Simulation summary

orthorhombic BaYGe<sub>2</sub> (Pmmn) | r2SCAN | V/N: 27.8 Å³ per atom
monoclinic NiAu<sub>2</sub>GeO<sub>4</sub> (P2/m) | r²SCAN+U | V/N: 11.9 Å³ per atom
monoclinic Ag<sub>3</sub>SbTe<sub>4</sub> (C2/m) | HSE12 | V/N: 26.8 Å³ per atom
K3Rh(C2O4)2Cl2·4H2O (C2/m) | r2SCAN | V/N: 12.7 Å³ per atom
monoclinic RbEr(SeO<sub>3</sub>)Cl<sub>2</sub> (P2<sub>1</sub>/c) | r2SCAN | V/N: 23.7 Å³ per atom
orthorhombic SrZn<sub>5</sub> (Pnma) | r2SCAN | V/N: 18.7 Å³ per atom; vs experimental value: volume 19.59 Å³/atom (diffraction)
MgCu2SiS2Te2 (Fmm2) | PBEsol+D3(BJ) | V/N: 21.5 Å³ per atom
orthorhombic MnNi<sub>5</sub>Cu<sub>6</sub> (Immm), at p = 9 GPa | MACE-MPA-0 (machine-learned potential) | V/N: 11.1 Å³ per atom
tetragonal Ba<sub>3</sub>SiSe<sub>5</sub> (I4/mcm) | SCAN | V/N: 30.4 Å³ per atom
orthorhombic Ag<sub>8</sub>GeS<sub>6</sub> (Pmn2<sub>1</sub>) | r2SCAN | V/N: 20.2 Å³ per atom; vs experimental value: Ag8GeS6 (Pna21): volume 19.99 Å³/atom (diffraction)
trigonal Co<sub>3</sub>TiS<sub>5</sub> (P-3m1), NM calculation | r²SCAN+rVV10 | V/N: 14.9 Å³ per atom
hexagonal Sc<sub>5</sub>ZrSn<sub>3</sub> (P6<sub>3</sub>/mcm) | r2SCAN | V/N: 22.4 Å³ per atom
rhombohedral SiB<sub>2</sub>CS<sub>2</sub> (R3m) | r²SCAN+rVV10 | V/N: 12.7 Å³ per atom
NiAgZn2 (R-3m) | r2SCAN | V/N: 13.8 Å³ per atom
tetragonal zircon BVO (I4<sub>1</sub>/amd) | PBEsol | V/N: 14.2 Å³ per atom; vs experimental value: volume 14.63 Å³/atom (diffraction)
YCuNiGe2 (I-4m2) | PET-OMat-S (machine-learned potential) | V/N: 16.5 Å³ per atom